DFT results

Compound, Symmetry, Case, Theory, Remark, Result, observed
Mn2Co3Al, P-3m1, -, r2SCAN meta-GGA, the magnetic order is undecided, magnetic moment 1.34 μB per atom, -
CdO, Fm-3m, -, r2SCAN meta-GGA, -, cell volume per atom 13.0 A^3/atom, volume 12.95 Å³/atom (diffraction)
TaGe2, P3212, -, optB86b-vdW, -, DOS within ~0.4 eV of E_F 0.321 states/eV per atom, -
NaPbMgCl6, P-31c, -, r2SCAN+rVV10 shifted to the HSE06 gap, -, calculated absorption threshold measured from the band-gap energy 1.35 eV; optical absorption edge at 10 μm⁻¹ (direct transitions only) 2.53 eV; coefficient of direct absorption for 589 nm light 1.5 per μm; η_max of an ideal 0.5 μm thick solar cell (direct transitions only) 5.3 %, -
TaCrP, P-62m, -, r2SCAN meta-GGA, -, magnetic moment 0.00 μB per atom, -
Sc2NiRh, P4/mmm, -, r2SCAN meta-GGA, -, shear modulus 48.2 GPa; modulus of elasticity 129 GPa; ν 0.34; D_calc 6.47 g/cm³; bulk modulus B 132 GPa; universal elastic anisotropy index 0.33, -
Ga2Te2S, Imm2, -, r2SCAN+rVV10 and r2SCAN, signs depend on the cell's orientation, "piezoelectric polarisation per unit strain, e15 0.20 C m⁻²; piezoelectric polarisation per unit strain, e24 0.32 C m⁻²; piezoelectric polarisation per unit strain, e31 0.13 C m⁻²; piezoelectric polarisation per unit strain, e32 0.02 C m⁻²; piezoelectric polarisation per unit strain, e33 0.14 C m⁻²", -
Ba2MgP2, Ibam, electrons, HSE06+SOC, -, peak τ-scaled power factor σS²/τ at 300 K under the constraint abs(S) ≥ 100 μV K⁻¹ 3.0 ×10¹⁰ W/(m K² s); peak τ-scaled power factor σS²/τ at 600 K under the constraint abs(S) ≥ 100 μV K⁻¹ 9.4 ×10¹⁰ W/(m K² s), -
L12 CrPt3, Pm-3m, -, HSEsol, -, cell volume per atom 14.5 A^3/atom, volume 14.52 Å³/atom (diffraction)
Cd5ZnO6, C2/m, interstitial sodium atom (Na_i), a hydrogen-like model (on r2SCAN's band mass), a hydrogen-like estimate, position of the defect's donor level below E_CBM 0.00 eV; depth of the defect's deepest level from the nearer band edge 0.00 eV, -
TlVCl6, R-3, -, r2SCAN+rVV10, -, minimum vanadium–chlorine bond distance d_min 2.26 Å; minimum thallium–chlorine bond distance d_min 3.30 Å, -
Sr2BN2F, Pnma, boron monovacancy (VB), r2SCAN with HSE06 band edges, -, (2+/+) level relative to the valence band maximum 0.89 eV; (2+/+) level's depth below the conduction band minimum 2.85 eV; (+/0) level relative to the valence band maximum 2.45 eV; (+/0) level's depth below the conduction band minimum 1.29 eV; (0/-) level relative to the valence band maximum 2.78 eV; (0/-) level's depth below the conduction band minimum 0.96 eV, -
In0.3125Ga0.6875As0.375Sb0.625/In0.1875Al0.8125As0.125Sb0.875 on InAs(001), -, -, HSE06+SOC, -, conduction-band edge of the second layer above that of the first layer 0.841 eV; valence-band edge of the first layer above that of the second layer 0.223 eV; calculated bandgap of the first layer 0.308 eV; calculated bandgap of the second layer 1.37 eV, -
Sr3Cu4, Cmcm, -, r2SCAN meta-GGA, -, number of electrons in occupied 3d states per Cu atom 9.9; mean energy of the filled copper 3d states measured from the Fermi level -2.89 eV, -
Ba2CeFeO6, Fm-3m, -, r2SCAN+U, -, cell volume per atom 14.6 A^3/atom, -
W2Mo, Cmcm, -, HSE06 hybrid DFT, -, cell volume per atom 15.7 A^3/atom, -
RbTeF6, R-3m, -, r2SCAN meta-GGA, -, electric field gradient V_zz at F 15.1 ×10²¹ V/m²; fluorine electric field gradient (EFG) asymmetry parameter 0.09, -
Y2MgNi, P4/mmm, -, r2SCAN meta-GGA, -, minimum yttrium–nickel bond distance d_min 2.92 Å; minimum yttrium–magnesium bond distance d_min 3.38 Å, -
Li2MgSnS4, Pmn21, -, r2SCAN meta-GGA, -, magnetic moment 0.00 μB per atom, -
lithium astatide, F-43m, -, PET-MAD-S 1.6 (machine-learned potential), -, cell volume per atom 37.0 A^3/atom, -
Ag3Mn3VS8, R-3m, -, HSE06 hybrid DFT, -, calculated E_g 0.00 eV, -
LaPdSn, P-62m, -, r2SCAN+rVV10, -, E_form -1.00 eV per atom, -
Nb2C, Pnnm, no spin, r2SCAN meta-GGA, -, calculated E_g 0.00 eV, "NbC0.5 (alloy, orthorhombic): band gap 0 eV (a metal, no gap)"
Ti4C3N, R-3m, -, r2SCAN meta-GGA, -, D_calc 5.03 g/cm³; energy above the lowest-energy combination of other phases 6 meV per atom; cohesive energy of the solid 7.04 eV per atom; total density of states (TDOS) at E_F 0.18 per eV per atom, -
Rb3PaPu2Se6, C2/m, -, r2SCAN+rVV10, -, orbital-resolved DOS at E_F for Pa 6d (eV⁻¹ per Pa atom) 0.32; orbital-resolved DOS at E_F for Pa 5f (eV⁻¹ per Pa atom) 0.79; orbital-resolved DOS at E_F for Pu 6d (eV⁻¹ per Pu atom) 0.16; orbital-resolved DOS at E_F for Pu 5f (eV⁻¹ per Pu atom) 3.92; orbital-resolved DOS at E_F for Se 4p (eV⁻¹ per Se atom) 0.023, -
ZrNb3Fe8, R3m, -, r2SCAN meta-GGA, -, orbital-resolved DOS at E_F for Zr 4d (eV⁻¹ per Zr atom) 0.62; orbital-resolved DOS at E_F for Nb 4d (eV⁻¹ per Nb atom) 1.33; orbital-resolved DOS at E_F for Fe 3d (eV⁻¹ per Fe atom) 0.55, -
Rb3NpPu3S8, R-3m, -, r2SCAN+rVV10 shifted to the HSE06 gap, -, ordinary-ray index of refraction at a wavelength of 589 nm 2.91; refractive index n_c at 589 nm 2.07, -
tin dioxide, I4/m, -, r2SCAN meta-GGA, -, electric field gradient V_zz at Sn 7.74 ×10²¹ V/m²; tin electric field gradient (EFG) asymmetry parameter 0.42, -
Bi2CoPtO8, Cmmm, -, HSE06 hybrid DFT, -, calculated E_g 0.48 eV, -
baddeleyite-type hafnium oxide, -, defect pair of a carbon dopant on an oxygen site and a nitrogen dopant on an oxygen site (CO–NO), HSE06 hybrid DFT, C_O–N_O(+7) may not be converged; a level of C_O–N_O may be missing, metastable (7+/6+) level relative to the valence band maximum 0.96 eV; metastable (7+/6+) level's depth below the conduction band minimum 4.72 eV, -
Sc3IrZn3Ge2, P-62m, -, PBEsol+SOC, -, superconducting energy gap 0.036 meV; λ_L 77 nm; coherence length 1400 nm; Sommerfeld constant γ including the electron-phonon factor (1 + λ) 15 mJ/(K² mol of formula units); electronic density of states N(E_F) for both spin directions 0.52 per eV per atom; intraband plasma frequency Ω_p 3.0 eV, -
SnNi3, I4/mmm, -, GGA-PBEsol, -, bulk elastic modulus 189 GPa, -